hybrid DFT (HSE06) gives ordered Sc2Te0.5Se2.5 (space group #5) (+3.6% uniaxial strain along [100], other dimensions held) a calculated energy gap of 1.78 eV. hybrid DFT (HSE06) gives Sn2CN4 (space group Aea2) a calculated energy gap of 2.94 eV. DFT (r2SCAN) predicts that Ca2Cu4ZnGa3 (space group #115) has a calculated energy gap of 0.00 eV. TASK predicts that N (space group #71) has a calculated energy gap of 8.53 eV. In the lab, N2 (Pa-3) shows an optical gap of 8.5 eV (film, 6 K, VUV absorption). r2SCAN+rVV10+SOC predicts that AuCu2 (space group #141) has a calculated energy gap of 0.00 eV. hybrid DFT (HSE06) gives CrFeP (space group #62) (remark: HSE06's gap comes out well under the semilocal one, so its electrons may have settled in another state) a calculated energy gap of 0.00 eV. sX-LDA predicts that Cs2NpI6 (space group Fm-3m) has a calculated energy gap of 1.19 eV. hybrid DFT (HSE06) predicts that SiO2 (space group #15) has a calculated energy gap of 7.48 eV. Measurements on SiO2 (amorphous, fused silica) find a band gap of 9.0 eV (298 K).